Calculated properties

With r²SCAN+rVV10 with HSE06 band edges, we obtain for P63/mmc Ti2AlN(0001) on Fd-3m MgSc2S4(100) (remark: this method failed a lab check: a barrier's change between two metals on one substrate) a hole injection barrier of 2.35 eV.

With r2SCAN meta-GGA, we obtain for IrNa$_4$S$_4$ (No. 12) (remark: not the ground state) a polycrystalline P-wave velocity of 3.430 km/s, a shear sound speed (polycrystalline) of 1.557 km/s and an elastic Debye temperature θ$_D$ of 186.5 K.

Experimentally, Zn2MgO3 (alloy, P63mc) has a band gap of 3.99 eV (film, optical transmission). Calculations on Zn$_2$MgO$_3$ (No. 164) (+1.6% biaxial (0001) strain at constant perpendicular cell length) with HSE06 hybrid DFT yield a theoretical band gap E$_g$ of 3.2 eV.

With r²SCAN shifted to the HSE06 gap, we obtain for In$_2$ScLi$_3$O$_6$ (No. 12) a direct-transition absorption onset at α = 1 × 10⁴ cm⁻¹ of 4.97 eV, a theoretical absorption onset energy minus bandgap of 0.34 eV, a direct-transition absorption onset at α = 10 × 10⁴ cm⁻¹ of 5.41 eV, an α at 589 nm (direct transitions only) of 0.00 per μm and a photovoltaic efficiency limit of a 0.5 μm film from direct optical transitions of 0.0 %.

Calculations on SrCa2Pd3Pt6 (R-3m) with r2SCAN meta-GGA yield an electronic density of states N(E$_F$) with SO coupling of 0.57 per eV per atom.

Calculations on PtAgAsS$_2$ (No. 36) with r2SCAN meta-GGA yield an electric field gradient (EFG) V$_{zz}$ at silver nuclei of -9.20 ×10²¹ V/m², a silver electric field gradient (EFG) asymmetry parameter of 0.70, an electric field gradient (EFG) V$_{zz}$ at arsenic nuclei of 14.6 ×10²¹ V/m², an arsenic electric field gradient (EFG) asymmetry parameter of 0.02, an As quadrupolar coupling constant C$_Q$ (absolute value) of 110 MHz and a highest-frequency As NQR line of 54.9 MHz.

With r2SCAN meta-GGA, we obtain for Tb3ONSe2 (C2/m) an average partial charge on terbium by Bader partitioning of 1.96 e, an average partial charge on oxygen by Bader partitioning of -1.41 e, an average partial charge on nitrogen by Bader partitioning of -1.79 e and an average partial charge on selenium by Bader partitioning of -1.35 e.

With r2SCAN meta-GGA, we obtain for Hf$_3$GeO$_8$ (No. 121) a fixed-lattice dE_VBM/dT at 300 K of 0.43 meV/K, a fixed-lattice zero-point renormalisation of the valence band edge of 262 meV and an electron–phonon renormalisation of the valence band maximum at 300 K with fixed lattice parameters of 336 meV.